First-principles data

We ran r2SCAN+rVV10 on Ge2O7S (Pmn21, no. 31) and found that its S–O nearest-neighbor distance is 1.41 angstrom and its Ge–O nearest-neighbor distance is 1.72 angstrom.

When BaB2SiSe6 (P1) is calculated with r²SCAN, the min. optical phonon freq. at Γ (imag. as negative) is 60.50 cm-1.

We ran rMS-RPBEl on post-perovskite GeMgO3 (Cmcm, no. 63) ((010)-plane biaxial strain: +2%) and found that its cell volume per atom is 9.7 Å³/atom. In experiments on unstrained GeMgO3 (C2/c), the volume is 10.88 Å³/atom (293 K, diffraction).

We ran MACE-MPA-0 (machine-learned potential) on BeCd2Te8Zn5 (R3m, no. 160) and found that its cell volume per atom is 30.5 Å³/atom.

We ran r²SCAN on primitive tetragonal B4LuRh4 and found that its Bader volume averaged over Lu sites is 13.0 Å^3, its Bader volume averaged over Rh sites is 14.8 Å^3 and its Bader volume averaged over B sites is 7.7 Å^3.

When ClF4NO (I4cm, no. 108) is calculated with HSE06+D3, the calculated direct band gap is 3.646 eV.

We ran r²SCAN on CuZn (C2/m, no. 12) and found that its plasma frequency is 8.91 eV, its rms Fermi velocity ⟨v_F²⟩^(1/2) is 12.4 ×10⁵ m/s, its λ × ρ0 is 7.95 ×10⁻¹⁶ Ω m², its ħω_p,min is 8.78 eV, its largest principal plasma frequency is 9.00 eV and its ρλ product along the best axis is 7.69 ×10⁻¹⁶ Ω m².

When Lu3Mn3Ga2Si (P-62m) is calculated with r²SCAN, the average net Bader charge per Lu atom is 1.51 e, the average net Bader charge per Mn atom is 0.08 e, the average net Bader charge per Ga atom is -1.63 e and the average net Bader charge per Si atom is -1.52 e.

When La3OSn (Pm-3m, no. 221) (+1.6% biaxial strain in (001), no Poisson relaxation) is calculated with OFR2, the density of states within about 0.2 eV of the Fermi energy is 0.988 states/eV per atom, the E_strain is 6.971 meV atom⁻¹ and the direction-averaged in-plane stress σip (positive for tension) is 2.718 GPa.

When As2Te3 (C2/m) is calculated with N12-SX (remark: doubtful: a label or description may not fit the structure that was computed), the calculated energy band gap is 0.45 eV. In the lab, As2Te3 (monoclinic, C2/m) shows a band gap of 1.0 eV (0 K).

We ran r²SCAN on RuIr2Te6 (C2/m) and found that its ρλ product along the least favorable axis is 308 ×10⁻¹⁶ Ω m².

We ran r2SCAN with HSE06 band edges on F vacancy in Ba3HfF10 (Cmcm) (site 8f at 0 0.4 0.04, in the growth that favours it most) and found that its formation energy E_f of the defect with charge +1 for a Fermi level at the top of the valence band is -6.42 eV, its formation energy E_f of the defect with charge 0 for a Fermi level at the top of the valence band is 1.11 eV and its formation energy E_f of the defect with charge -1 for a Fermi level at the top of the valence band is 9.57 eV.